LiFeV2O7 [C2] was studied in r2SCAN+U, where its total magnetic moment per atom equals 0.00 Bohr magnetons per atom. Within r²SCAN, the lutetium hafnium rhodium antimonide LuHf2Rh2Sb3 [No. 44] is found to have a total magnetic moment per atom of 0.00 Bohr magnetons per atom. the potassium cadmium tin sulfide K2CdSnS4 [No. 7] was studied in r²SCAN, where its total magnetic moment per atom equals 0.00 Bohr magnetons per atom. Within r²SCAN, the cerium aluminum germanide CeAlGe [No. 109] (remark: the magnetic order is undecided) is found to have a total magnetic moment per atom of 0.34 Bohr magnetons per atom. Measurements on it find a saturation moment per atom of 0.2667 μB (in a saturating field, along a, 1.8 K, vibrating-sample magnetometry at 140 kOe). the cesium mercury tin sulfide Cs2HgSnS4 [No. 70] was studied in r2SCAN+rVV10, where its total magnetic moment per atom equals 0.00 Bohr magnetons per atom. Within rev-vdW-DF2, Li2TlO2H [No. 38] is found to have a total magnetic moment per atom of 0.00 Bohr magnetons per atom. Within r²SCAN, LaB2C4 [No. 63] is found to have a total magnetic moment per atom of 0.00 Bohr magnetons per atom. Within r2SCAN+D4, TiGe2F6 [No. 12] is found to have a total magnetic moment per atom of 0.00 Bohr magnetons per atom. the Re-Ga-Al compound ReGa2Al [No. 136] was studied in r²SCAN, where its total magnetic moment per atom equals 0.00 Bohr magnetons per atom. EuPdBi [P63mc] was studied in r²SCAN, where its total magnetic moment per atom equals 0.00 Bohr magnetons per atom. the Gd-Cu compound GdCu5 [No. 191] (+2% uniaxial deformation along [11-20], cell otherwise fixed) was studied in PBEsol, where its total magnetic moment per atom equals 1.20 Bohr magnetons per atom. the thallium strontium oxide Tl2SrO2 [No. 164] was studied in r²SCAN, where its total magnetic moment per atom equals 0.00 Bohr magnetons per atom. the hafnium iron cobalt arsenide Hf2FeCoAs2 [No. 115] was studied in PBE, where its total magnetic moment per atom equals 0.16 Bohr magnetons per atom. Y3O4Cl [No. 63] was studied in HSE06, where its total magnetic moment per atom equals 0.00 Bohr magnetons per atom. the strontium molybdenum oxide Sr2MoO5 [No. 99] was studied in r²SCAN, where its total magnetic moment per atom equals 0.00 Bohr magnetons per atom. Within r²SCAN, Nb2MoSnH2 [P42/mmc] is found to have a total magnetic moment per atom of 0.00 Bohr magnetons per atom.